Simulation summary

[r²SCAN with HSE06 band edges] Sr3Ga2P4 [C2/c], Ga_{Sr}, at (0.12, 0.37, 0.54), Wyckoff 8f (remark: further charges may be stable): FWHM at room temperature of the luminescence from electron capture by a centre of charge +1 = 0.44 eV
[r²SCAN+rVV10] MoSi2(110) deposited on Si3Ge(110) [diamond structure (100)] (remark: this method failed a lab check: work of separation): W_sep = 2.48 J/m^2
[HSE06] BeZrIrAl [F-43m]: cell volume per atom = 14.8 Å³ per atom
[HSE06] SiO2 [Ibam], -1.2% uniaxial strain along [100]: computed lowest direct bandgap = 7.840 eV; vs measured: unstrained SiO2 (P42/mnm): optical gap = 8.75 eV (single crystal, 290 K, optical absorption threshold)